Task: estimate the MACE-MPA-0 (machine-learned potential) result for CoAlGe (Imma).
Answer: cell volume per atom 14.9 Å3/atom

Task: estimate the r2SCAN+rVV10 result for Hf3 Te5 (#147).
Answer: cell volume per atom 28.8 Å3/atom

Q: What does r2SCAN+D3(BJ) give for S2 Se5 Sn4 Te1 (#156)?
A: The cell volume per atom is 26.2 Å3/atom.

Task: estimate the DFT-PBEsol result for F6 Hg1 Li1 Rb2 (#225).
Answer: cell volume per atom 15.2 Å3/atom

Task: estimate the PET-OMat-S (machine-learned potential) result for Cu4 Ge4 Y3 (#71) (under uniaxial strain of -1.5% in the [001] direction).
Answer: cell volume per atom 17.6 Å3/atom

Q: What does DFT-r2SCAN give for Ba1 O17 Si5 Y4 (#11)?
A: The cell volume per atom is 13.4 Å3/atom.

Task: estimate the DFT-r2SCAN result for Ba3Ga3N5 (C2/c).
Answer: cell volume per atom 17.4 Å3/atom
In experiments on Ba3Ga3N5 (C2/c), the volume is 17.38 Å³/atom (293 K, diffraction).

Task: estimate the DFT-r2SCAN result for In1 Mg2 Pd3 Y3 (#38).
Answer: cell volume per atom 21.7 Å3/atom

Q: What does PET-OMat-S (machine-learned potential) give for MgInAlTe4 (I-4) (-1% uniaxial strain along [100])?
A: The cell volume per atom is 34.8 Å3/atom.

Task: estimate the DFT-r2SCAN result for Al1 C2 Ta1 Ti2 (#186).
Answer: cell volume per atom 12.8 Å3/atom

Task: estimate the DFT-r2SCAN result for ScGeO2(BO3) (Cc).
Answer: cell volume per atom 10.0 Å3/atom

Task: estimate the DFT-r2SCAN result for H-type La2Si2O7 (#2).
Answer: cell volume per atom 13.2 Å3/atom
In experiments on it, the volume is 13.17 Å³/atom (diffraction).

Q: What does DFT-r2SCAN give for Co1 Rh2 (#164)?
A: The cell volume per atom is 13.0 Å3/atom.

Q: What does DFT-r2SCAN give for O6 Rh1 Te1 Y1 (#163)?
A: The cell volume per atom is 12.5 Å3/atom.

Task: estimate the r2SCAN+U result for Ac3Ga2CrO9 (P-3m1).
Answer: cell volume per atom 12.3 Å3/atom

Task: estimate the DFT-r2SCAN result for IrPdZnIn (Pmmm).
Answer: cell volume per atom 15.4 Å3/atom

Task: estimate the r2SCAN+U result for low-temperature clinopyroxene LiVSi2O6.
Answer: cell volume per atom 10.3 Å3/atom
When it is measured, the volume is 10.24 Å³/atom (113 K, diffraction).

Task: estimate the PET-MAD-S 1.6 (machine-learned potential) result for Be2 S4 Se3 Zn5 (#160).
Answer: cell volume per atom 19.4 Å3/atom

Task: estimate the DFT-HSE06 result for ilmenite SnTiO3 (remark: doubtful: it relaxed to a cell whose proportions differ from the given one's by over 8%).
Answer: cell volume per atom 17.4 Å3/atom

Task: estimate the DFT-r2SCAN result for As4 Hf2 Pd4 Ti1 (#6).
Answer: cell volume per atom 17.6 Å3/atom

Q: What does DFT-r2SCAN give for Al4 C4 Zr1 (#164)?
A: The cell volume per atom is 11.8 Å3/atom.

Q: What does DFT-r2SCAN give for CrPt12Ga3 (P4/mmm)?
A: The cell volume per atom is 14.9 Å3/atom.

Task: estimate the OFR2 result for CaF2-type CoSi2.
Answer: cell volume per atom 12.5 Å3/atom
Experimentally, it has a volume of 12.87 Å³/atom (diffraction).

Task: estimate the DFT-r2SCAN result for Cd2 Mg2 S2 Se1 Te1 (#38).
Answer: cell volume per atom 27.2 Å3/atom

Task: estimate the r2SCAN+U result for O6 Pu1 Sr2 U1 (#14).
Answer: cell volume per atom 16.0 Å3/atom

Q: What does r2SCAN+U give for Ge1 Li4 Mn1 O6 (#5)?
A: The cell volume per atom is 8.3 Å3/atom.

Task: estimate the CHGNet 0.3.0 (machine-learned potential) result for Au2S (Pn-3m) (-0.8% uniaxial strain along [111]).
Answer: cell volume per atom 26.0 Å3/atom
When unstrained Au2S (Pn-3m) is measured, the volume is 21.09 Å³/atom (diffraction).

Task: estimate the DFT-r2SCAN result for Ni3 Pt2 (#166).
Answer: cell volume per atom 12.9 Å3/atom

Q: What does DFT-HSE06 give for Ag1 Cu3 Fr2 Rb2 Te4 (#8)?
A: The cell volume per atom is 34.5 Å3/atom.

Task: estimate the DFT-r2SCAN result for Ca1 Pt1 Zn2 (#63).
Answer: cell volume per atom 18.8 Å3/atom

Q: What does DFT-r2SCAN give for Ge2 P1 Sc6 Se3 (#12)?
A: The cell volume per atom is 20.4 Å3/atom.

Task: estimate the DFT-PBEsol result for fluorite ThO2.
Answer: cell volume per atom 14.3 Å3/atom
In the lab, it shows a volume of 14.63 Å³/atom (diffraction).